DFT-PBEsol predicts that trigonal Bi2Mg2Ca [P-3m1, trigonal] has an entropy at 298.15 K of 201.15 J/(mol K).
PBEsol, harmonic gives Na2AgBr3 [P-3m1] a ratio of the lowest phonon gap's upper edge to its lower (1 if there is no gap) by PBEsol of 1, a zero-point energy by PBEsol of 18.4 meV per atom and a vibrational entropy at 298 K by PBEsol of 279.0 J/(mol K).
DFT-PBEsol gives cubic NiAs2 a lowest optical phonon at the zone centre (negative if imaginary) of 103.9 cm⁻¹, a mean linear thermal expansion coefficient at 300 K of 9.565 10⁻⁶/K, a mean Grüneisen parameter at 300 K of 1.556, a heat capacity at constant pressure at 300 K of 70.47 J/(mol K) and an entropy at 298.15 K of 86.97 J/(mol K).
a learned potential, harmonic, on a structure that the potential relaxed and DFT didn't predicts that orthorhombic GdLiO2 [Cmc21, orthorhombic] has a ratio of the lowest phonon gap's upper edge to its lower (1 if there is no gap) by a learned potential of 1, a zero-point energy by a learned potential of 65.9 meV per atom and a vibrational entropy at 298 K by a learned potential of 77.2 J/(mol K).
DFT-PBEsol gives hexagonal ScBaGeH [P-6m2, hexagonal] an entropy at 298.15 K of 118.96 J/(mol K).
PBEsol with the coupling to phonons predicts that MoP [P-6m2] has a Sommerfeld coefficient γ of 2.26 mJ/(mol K²). Measurements on MoP (P-6m2) find a Sommerfeld coefficient of 2.38 mJ/(mol K²) (from the heat capacity, on a single crystal).
PET-OMAD-S (machine-learned potential) gives antifluorite Rb2Te [Fm-3m, cubic] a mean linear thermal expansion coefficient at 300 K of 35.59 10⁻⁶/K, a mean Grüneisen parameter at 300 K of 1.573, a heat capacity at constant pressure at 300 K of 77.91 J/(mol K) and an entropy at 298.15 K of 166.35 J/(mol K).
PBEsol, harmonic gives NaHfReH6 [F-43m] a zero-point energy by PBEsol of 139.4 meV per atom and a vibrational entropy at 298 K by PBEsol of 121.5 J/(mol K).
DFT-PBEsol predicts that zircon-type ScPO4 has a lowest optical phonon at the zone centre (negative if imaginary) of 119.1 cm⁻¹, a mean linear thermal expansion coefficient at 300 K of 5.381 10⁻⁶/K, a thermal expansion coefficient across the c axis at 300 K of 5.404 10⁻⁶/K, a thermal expansion coefficient along the c axis at 300 K of 5.334 10⁻⁶/K, a mean Grüneisen parameter at 300 K of 0.999 and a heat capacity at constant pressure at 300 K of 98.52 J/(mol K). When it is measured, the linear thermal expansion coefficient is 5.5 10⁻⁶/K (zircon, 293 to 1473 K, average over axes, high-temperature XRD), the linear thermal expansion coefficient is 8.4 10⁻⁶/K (zircon, along c, 293 to 1473 K, high-temperature XRD) and the heat capacity is 93.05 J/(mol K) (298 K).
DFT-PBEsol predicts that tetragonal NiCoSi4 [P4/mmm, tetragonal] has a mean linear thermal expansion coefficient at 300 K of 8.307 10⁻⁶/K, a mean Grüneisen parameter at 300 K of 1.657, a heat capacity at constant pressure at 300 K of 127.68 J/(mol K) and an entropy at 298.15 K of 117.30 J/(mol K).
DFT-PBEsol gives cubic CuAl3 [Pm-3m, cubic] a mean linear thermal expansion coefficient at 300 K of 20.91 10⁻⁶/K, a mean Grüneisen parameter at 300 K of 2.423, a heat capacity at constant pressure at 300 K of 96.84 J/(mol K) and an entropy at 298.15 K of 124.56 J/(mol K).
self-consistent phonons (a learned potential corrected by r2SCAN, on DFT's structure as the potential relaxed it when warm) gives trigonal Pa2InBa2CsO9 [P-3m1, trigonal] (temperature: 300) a vibrational free energy at 300 K by SCPH in a potential corrected to r2SCAN of 0.3 meV per atom, a vibrational entropy at 300 K by SCPH in a potential corrected to r2SCAN of 422 J/(mol K) and a temperature from which it is stable by SCPH in a potential corrected to r2SCAN of 120 K.